Crystal	Space group	Case	Method	Remark	Result	observed
Rb2NaCu2Br6	C2/m	-	r²SCAN+rVV10	-	E_above_hull 47 meV per atom; crystal binding energy relative to isolated atoms 3.01 eV per atom; DOS(E_F) 0.37 per eV per atom; γ_band 9.6 mJ/(mol K²); density ρ 3.86 g/cm^3	-
MgCr2C	P63/mmc	double counting: fixed, bands: pbesol, kelvin: 600	PBEsol+DMFT at 600 K with a fixed double counting	-	relative DMFT spectral weight of the magnetic ions at the poorer gap edge (taken as 0 for no gap or a gap set by a wide band) 0.00 %; electronic heat capacity coefficient by DMFT 32.8 mJ/(mol K²)	-
La2CuGe3	Fmmm	-	r2SCAN	-	E_above_hull 0.0 meV per atom; crystal binding energy relative to isolated atoms 4.72 eV per atom; DOS(E_F) 0.32 per eV per atom; γ_band 4.44 mJ/(mol K²); density ρ 6.85 g/cm^3	-
Ba2CuHgO4	P4/mmm	-	r2SCAN	-	50 K vibrational entropy 32.8 J/(mol K); 100 K vibrational entropy 88.0 J/(mol K); 200 K vibrational entropy 178.4 J/(mol K); 298 K vibrational entropy 244.0 J/(mol K); 600 K vibrational entropy 372.8 J/(mol K); 1000 K vibrational entropy 472.0 J/(mol K)	-
PdSb2F12	P-1	-	r²SCAN+rVV10	-	50 K vibrational entropy 46 J/(mol K); 100 K vibrational entropy 125 J/(mol K); 200 K vibrational entropy 267 J/(mol K); 298 K vibrational entropy 380 J/(mol K); 600 K vibrational entropy 610 J/(mol K); 1000 K vibrational entropy 794 J/(mol K)	-
amorphous Al53Hf36Si11 oxide	-	-	r²SCAN+rVV10	a learned potential made the glass	vibrational entropy at 300 K 1.94 k_B per atom; energy of zero-point motion 83.4 meV per atom	-
Hg2Ni2OF6	Fd-3m	-	r²SCAN+U	-	constant-volume heat capacity at 50 K 54 J/(mol K); constant-volume heat capacity at 100 K 123 J/(mol K); constant-volume heat capacity at 200 K 205 J/(mol K); constant-volume heat capacity at 298 K 236 J/(mol K); constant-volume heat capacity at 600 K 264 J/(mol K); constant-volume heat capacity at 1000 K 271 J/(mol K)	-
MnAlTaO5	P-1	-	a learned potential, harmonic, at constant volume, without any electrons' part, on a structure that the potential relaxed and DFT didn't	-	harmonic vibrational heat capacity at T = 298 K using a machine-learning force field (MLFF) 145.6 J/(mol K)	-
B2 OsAl	-	-	r2SCAN	-	E_above_hull 30 meV per atom; crystal binding energy relative to isolated atoms 6.30 eV per atom; DOS(E_F) 0.62 per eV per atom; γ_band 2.92 mJ/(mol K²); density ρ 13.4 g/cm^3; formation energy with SOC -0.433 eV per atom	density = 13.288 g/cm³ (X-ray), formation enthalpy = -77 kJ/mol (powder, direct synthesis calorimetry)
NdNiSb2 (100)	P4/nmm	d_slab = 4.3 Å	PBEsol+DMFT	-	coefficient of the T-linear term in the electronic heat capacity 7.456 mJ/(mol K²)	-
CdGePAs	I212121	-	PBEsol	-	lowest optical phonon frequency at Γ (imaginary shown as negative) 48.89 1/cm; mean coefficient of linear thermal expansion at T = 300 K 5.119 ppm/K; thermodynamic Grüneisen parameter γ_th at 300 K 0.633; heat capacity at 300 K under constant pressure 92.08 J/(mol K); S(298.15 K) 136.04 J/(mol K)	-
Ga	R-3m	-	PET-MAD, harmonic, at constant volume, on a structure that the potential relaxed and DFT didn't	-	harmonic vibrational heat capacity at T = 298 K using a machine-learning force field (MLFF) 24.1 J/(mol K)	Ga (Cmce): heat capacity = 25.86 J/(mol K) (298 K)